Calculated properties

BaAu3Si (P4/nmm) was studied in r2SCAN meta-GGA, where its energy above the ground-state hull equals 0.0 meV atom⁻¹, its cohesion energy equals 4.01 eV atom⁻¹, its density of states at the Fermi level equals 0.50 per eV per atom, its bare linear specific-heat coefficient γ_b equals 5.90 mJ/(mol K²), its mass per unit volume equals 11.03 g/cm^3 and its energy of formation including the spin-orbit interaction equals -0.612 eV atom⁻¹.

Within r2SCAN meta-GGA, monoclinic Ti4CuSi4 (C2/m, No. 12) is found to have an energy above the ground-state hull of 12 meV atom⁻¹, a cohesion energy of 5.30 eV atom⁻¹, a density of states at the Fermi level of 0.45 per eV per atom, a bare linear specific-heat coefficient γ_b of 9.54 mJ/(mol K²) and a mass per unit volume of 4.68 g/cm^3.

Within r2SCAN meta-GGA, Pd3Sn with 5 of 15 Pd atoms replaced by Fe and 2 of 5 Sn atoms by Ga (remark: it fails the test of stability) is found to have a relative formation volume of -9.02 %, a heat of formation of -0.331 eV/atom and an energy with respect to the most stable combination of other phases of 0.12 eV/atom.

Na2Ti6O13 (C2/m) was studied in r2SCAN meta-GGA, where its constant-volume heat capacity at 50 K equals 59 J/(mol K), its constant-volume heat capacity at 100 K equals 160 J/(mol K), its constant-volume heat capacity at 200 K equals 313 J/(mol K), its constant-volume heat capacity at 298 K equals 395 J/(mol K), its constant-volume heat capacity at 600 K equals 483 J/(mol K) and its constant-volume heat capacity at 1000 K equals 508 J/(mol K). Experiment gives Na2Ti6O13 (C2/m) a heat capacity of 397.3 J/(mol K) (powder, 298.15 K, Stuve's low-temperature calorimetry merged with drop calorimetry).

tetragonal Mg2HgZnSe4 (I-42m, No. 121) was studied in r2SCAN, harmonic, where its band-edge frequency ratio f_upper/f_lower of the first phononic bandgap calculated with r2SCAN (1 if no gap exists) equals 1.06, its phonon zero-point energy computed with the r2SCAN functional equals 29.5 meV atom⁻¹ and its phonon entropy at 298 K calculated with r2SCAN equals 301.6 J/(mol K).

monoclinic Ni2RhIr2 (C2/m, No. 12) was studied in PBEsol, quasi-harmonic to first order, at constant pressure, with the electrons' part, if any, where its isobaric heat capacity C_p at 300 K (PBEsol) equals 123.5 J/(mol K).

tetragonal HfNi2Si2 (I4/mmm, No. 139) (-1% [110] uniaxial strain) was studied in PBEsol+DMFT, where its Sommerfeld coefficient equals 5.705 mJ/(mol K²).

Within r2SCAN meta-GGA, rhombohedral CsPaF6 (R-3, No. 148) is found to have an entropy of lattice vibrations at 50 K of 58.4 J/(mol K), an entropy of lattice vibrations at 100 K of 127.2 J/(mol K), an entropy of lattice vibrations at 200 K of 224.8 J/(mol K), an entropy of lattice vibrations at 298 K of 292.0 J/(mol K), an entropy of lattice vibrations at 600 K of 421.6 J/(mol K) and an entropy of lattice vibrations at 1000 K of 521.6 J/(mol K).

Y4ZnAl3 (Imm2) was studied in r2SCAN meta-GGA, where its energy above the ground-state hull equals 24 meV atom⁻¹, its cohesion energy equals 4.02 eV atom⁻¹, its density of states at the Fermi level equals 0.67 per eV per atom, its bare linear specific-heat coefficient γ_b equals 12.64 mJ/(mol K²) and its mass per unit volume equals 4.17 g/cm^3.

Within r2SCAN meta-GGA, Ce6Mg23P (Fm-3m) is found to have an energy above the ground-state hull of 0.0 meV atom⁻¹, a cohesion energy of 2.42 eV atom⁻¹, a density of states at the Fermi level of 0.60 per eV per atom, a bare linear specific-heat coefficient γ_b of 42.6 mJ/(mol K²) and a mass per unit volume of 3.09 g/cm^3.

Within PBEsol+DMFT, paramontroseite VO2 (Pnma, No. 62) is found to have a Sommerfeld coefficient of 27.309 mJ/(mol K²).

Within PBEsol+DMFT, tetragonal TiPtAu (P4/nmm, No. 129) is found to have a Sommerfeld coefficient of 3.111 mJ/(mol K²).